When BaPd4In6 in P-6m2 is calculated with DFT-r2SCAN, the electrons per atom (filled shells, Ba 5p) is 5.9, the band centre from the Fermi level (filled shells, Ba 5p) is -13.57 eV, the electrons per atom (filled shells, Pd 4d) is 9.4, the band centre from the Fermi level (filled shells, Pd 4d) is -3.06 eV, the electrons per atom (filled shells, In 5s) is 1.2 and the band centre from the Fermi level (filled shells, In 5s) is -5.48 eV.

We ran DFT-r2SCAN on Gd substituting for Sc (8-fold site) in Sc5Si3 in P63/mcm (1 in 20) and found that its density of states within about 0.4 eV of the Fermi level is 0.589 states/eV per atom, its spin polarisation near the Fermi level is 4.48 %, its net spin moment of the cell is 8.288 μB and its largest spin moment on one atom is 6.942 μB.

When Y2IrTaO7 in Imma is calculated with DFT-r2SCAN, the shear modulus is 100 GPa and the Young's modulus is 258 GPa.

When Sc3Ni2Rh in P4/mmm is calculated with DFT-r2SCAN, the elastic constant (C11) is 205 GPa, the elastic constant (C12) is 85.2 GPa, the elastic constant (C13) is 92.3 GPa, the elastic constant (C33) is 191 GPa, the elastic constant (C44) is 54.0 GPa and the elastic constant (C66) is 51.8 GPa.

When Cu5Al6 in Immm is calculated with DFT-r2SCAN, the density is 5.31 g/cm³.

We ran HISS on SrMnPb in P4/nmm (on the lattice of SrMnGe) and found that its density of states within about 0.2 eV of the Fermi level is 0.403 states/eV per atom, its spin polarisation near the Fermi level is -33.96 % and its largest spin moment on one atom is 4.273 μB.

When La2IrPd3Sn4 in P-4m2 is calculated with DFT-r2SCAN, the permittivity at 633 nm (ε1) is -3.9 and the permittivity at 633 nm (ε2) is 13.

When RuB in I4_1md is calculated with PET-OMAD-S (machine-learned potential), the volume is 10.0 Å³ per atom.

When NaInSnTeSe6 in C2 is calculated with DFT-r2SCAN, the electronic permittivity by r2SCAN is 9.01.

We ran r2SCAN+rVV10 on tetragonal MoO2(101) grown on TaN(11-20) [P-6m2] and found that its work of separation is 3.93 J/m² and its shortest distance across is 2.08 Å.

We ran DFT-r2SCAN on Zn2GeAs3 in Cc and found that its band centre from the Fermi level (filled shells, As 4s) is -10.55 eV, its electrons per atom (filled shells, As 4p) is 4.0 and its band centre from the Fermi level (filled shells, As 4p) is -2.48 eV.

When LiAlSe2 in R-3m is calculated with AM05 (remark: doubtful: it includes the strain energy of another functional's geometry), the formation energy is -1.01 eV per atom.

When Sb2Te3 in Pnma is calculated with r2SCAN+rVV10, the bulk modulus is 24 GPa. Experimentally, Sb2Te3 (R-3m) has a bulk modulus of 44.8 GPa (single crystal).

We ran r2SCAN + SOC on Cd4ZnS5 in R3m and found that its undoped Seebeck coefficient (900 K) is -687 μV/K.

When Ca6Zn2O in P2_1/c is calculated with DFT-r2SCAN, the resistivity times mean free path along worst axis is 34.3 ×10⁻¹⁶ Ω m² and the spin polarisation of current is 10 %.

We ran DFT-PBEsol on half-Heusler ErNiSb in F-43m (+2% biaxial strain in the (110) plane) and found that its volume is 20.9 Å³ per atom. As measured, unstrained ErNiSb (F-43m) has a volume of 20.55 Å³/atom (diffraction).

When CrRhF6 in P312 is calculated with r2SCAN+U, the bulk modulus is 104 GPa.

When La6RuRh2Pd in R3 is calculated with DFT-r2SCAN, the calculated band gap is 0.00 eV.

We ran r2SCAN+U on CrSiF6 in P-1 and found that its formation energy is -3.16 eV per atom.

We ran DFT-HSE06 on a random alloy of SrCaSiO4 in P21/c and found that its calculated band gap is 6.39 eV.

We ran r2SCAN+D3(BJ) on Cd2ZnS2Te in P3m1 and found that its volume is 26.0 Å³ per atom.

We ran DFT-HSE06 on Ag2BeSnS4(110) surface in I-42m (terminated by half a plane of Ag, with S beneath, from the bulk band edges) and found that its surface ionization energy is 6.36 eV.

We ran DFT-r2SCAN on Ag7Au3Sn in P3m1 and found that its field gradient Vzz (Sn) is 4.31 ×10²¹ V/m² and its field gradient's asymmetry (Sn) is 0.00.

When V3SbO10 in P1 is calculated with r2SCAN+rVV10, the net magnetic moment is 0.00 μB per atom.

We ran r2SCAN, without spin-orbit coupling, over all directions on Sr2OCl2 in Ibam and found that its mean electron effective mass is 0.44 electron masses.

We ran DFT-r2SCAN on AgBiCr4O14 in I4 and found that its energy above hull is 0.0 meV/atom, its cohesive energy is 4.54 eV/atom, its density is 4.24 g/cm³ and its formation energy with spin-orbit coupling is -1.571 eV/atom.

When La2Mn12GaGe11 in Cm is calculated with DFT-r2SCAN, the states at the Fermi level per eV per atom of its element (La 5d) is 0.45, the states at the Fermi level per eV per atom of its element (La 4f) is 0.057, the states at the Fermi level per eV per atom of its element (Mn 3d) is 0.41, the states at the Fermi level per eV per atom of its element (Ga 4s) is 0.024, the states at the Fermi level per eV per atom of its element (Ga 4p) is 0.19 and the states at the Fermi level per eV per atom of its element (Ge 4s) is 0.027.

We ran DFT-r2SCAN on VCo9Al2 in P4/mmm and found that its reflectance (450 nm) is 56 %, its reflectance (550 nm) is 59 %, its reflectance (633 nm) is 65 % and its reflectance (650 nm) is 66 %.

When TaPt2 on InAlP2(001) is calculated with DFT-r2SCAN, the interface energy is 1.00 J/m².

When Ag3ReCl8 in C222 is calculated with r2SCAN+rVV10, the states at Fermi level with spin-orbit coupling is 0.35 per eV per atom.

When Sc3Ni3In in Cmcm is calculated with DFT-r2SCAN, the permittivity at 633 nm (ε1) is -0.89 and the permittivity at 633 nm (ε2) is 19.

When K3GdSi2O7 in P63/mcm is calculated with DFT-r2SCAN, the other spins edge below the valence band top is 0.03 eV and the other spins edge above the conduction band bottom is 0.01 eV.